r²SCAN+U gives La3Co2NbO9 (P21/c) a mean atomic volume of 12.9 Å³ per atom.
r²SCAN gives La$_2$NiCdO$_6$ (R$\bar{3}$, rhombohedral) (R$\bar{3}$-ordered, unlike-pair fraction 57%) a mean atomic volume of 12.7 Å³ per atom.
SCAN predicts that BaPbZr2O6 (Amm2) has a mean atomic volume of 14.7 Å³ per atom.
r²SCAN gives Co$_2$C (Pnnm, orthorhombic) a mean atomic volume of 9.0 Å³ per atom. When it is measured, the volume is 9.38 Å³/atom (diffraction).
GGA-PBEsol predicts that HfCu$_2$Zn (Fm$\bar{3}$m, cubic) has a mean atomic volume of 14.1 Å³ per atom.
PET-OMAD-S (machine-learned potential) predicts that rock-salt GaN (Fm-3m) has a mean atomic volume of 9.4 Å³ per atom. As measured, GaN (P63mc) has a volume of 11.52 Å³/atom (diffraction).
r²SCAN+U gives chenite (Pb$_4$Cu(SO$_4$)$_2$(OH)$_6$) a mean atomic volume of 12.2 Å³ per atom. In experiments on Pb4Cu(SO4)2(OH)6 (P-1), the volume is 12.11 Å³/atom (diffraction).
r²SCAN predicts that Y$_3$Co$_7$B$_2$ (R$\bar{3}$m, rhombohedral) has a mean atomic volume of 13.2 Å³ per atom.
GGA-PBEsol predicts that Ni$_5$InTe (P4/mmm, tetragonal) has a mean atomic volume of 13.8 Å³ per atom.
r²SCAN predicts that Sr$_4$Tl$_2$N (I4$_1$/amd, tetragonal) has a mean atomic volume of 30.0 Å³ per atom.
r²SCAN+U predicts that Mn$_2$InF$_5$ (P2$_1$, monoclinic) has a mean atomic volume of 14.1 Å³ per atom.
PET-OMat-S (machine-learned potential) gives Ta$_3$ZrW$_2$ (P4/mmm, tetragonal) a mean atomic volume of 18.2 Å³ per atom.
r²SCAN predicts that YPt$_4$Al (P4/mmm, tetragonal) (NM calculation) has a mean atomic volume of 16.2 Å³ per atom.
r²SCAN predicts that SrLa(BO$_3$)$_2$ (C2/c, monoclinic) has a mean atomic volume of 13.8 Å³ per atom.
r²SCAN predicts that CaW$_2$Al$_4$ (I4/mmm, tetragonal) has a mean atomic volume of 17.3 Å³ per atom.
r²SCAN predicts that α-CeC$_2$ has a mean atomic volume of 15.5 Å³ per atom. In experiments on it, the volume is 16.21 Å³/atom (diffraction).